Reported measurements

Task: give the experimental result for AlC2H6SeCl3 (Pbcm, Z = 4, 100 K, diffraction).
Answer: unit cell volume 819.5 Å³, or 15.76 Å³ per atom

Task: give the experimental result for UGa2 (AlB2 type, P6/mmm, 3 atoms per cell, powder, 298 K, synthesized by diffusion sintering, X-ray diffraction).
Answer: unit cell volume 61.7 Å³, or 20.57 Å³ per atom

Task: give the experimental result for YbC2 (tetragonal CaC2 type, I4/mmm, 6 atoms per cell, X-ray diffraction).
Answer: unit cell volume 80.91 Å³, or 13.49 Å³ per atom

Task: give the experimental result for KO3 (I4/mcm, 32 atoms per cell, diffraction).
Answer: unit cell volume 523.3 Å³, or 16.35 Å³ per atom

Task: give the experimental result for ThNi5 (P6/mmm, 6 atoms per cell, diffraction).
Answer: unit cell volume 83.17 Å³, or 13.86 Å³ per atom

Task: give the experimental result for C6H5NO2 (P-1, Z = 2, 295 K, diffraction).
Answer: unit cell volume 277.6 Å³, or 9.91 Å³ per atom

Q: What unit cell volume has been measured for Cr5S6 (hexagonal, P-31c, 22 atoms per cell)?
A: 356.5 Å³, or 16.20 Å³ per atom.

Task: give the experimental result for HfPo (NiAs type, P63/mmc, Z = 2, 298 K).
Answer: unit cell volume 95.79 Å³, or 23.95 Å³ per atom

Q: What unit cell volume has been measured for GdNiAl3 (orthorhombic YNiAl3-type, Pnma, Z = 4, 300 K, Pnma setting, powder XRD)?
A: 354.4 Å³, or 17.72 Å³ per atom.

Q: What unit cell volume has been measured for USiO4 (I41/amd, 24 atoms per cell, diffraction)?
A: 306.4 Å³, or 12.77 Å³ per atom.

Q: What unit cell volume has been measured for NaMn2O4 (Pnma, Z = 4, 200 K, neutron powder diffraction)?
A: 283.1 Å³, or 10.11 Å³ per atom.

Task: give the experimental result for Ca3SiO (Imma, Z = 4, powder X-ray diffraction).
Answer: unit cell volume 419.5 Å³, or 20.98 Å³ per atom

Q: What unit cell volume has been measured for Na2P2H2O7 (Fddd, 208 atoms per cell, diffraction)?
A: 2332 Å³, or 11.21 Å³ per atom.

Q: What unit cell volume has been measured for MnAsO4 (P21/c, 24 atoms per cell, 293 K, diffraction)?
A: 285.3 Å³, or 11.89 Å³ per atom.

Q: What unit cell volume has been measured for Ca3Al2Si3O12 (Ia-3d, 160 atoms per cell, diffraction)?
A: 1661 Å³, or 10.38 Å³ per atom.

Q: What unit cell volume has been measured for CuS (P63/mmc, Z = 6)?
A: 205.5 Å³, or 17.12 Å³ per atom.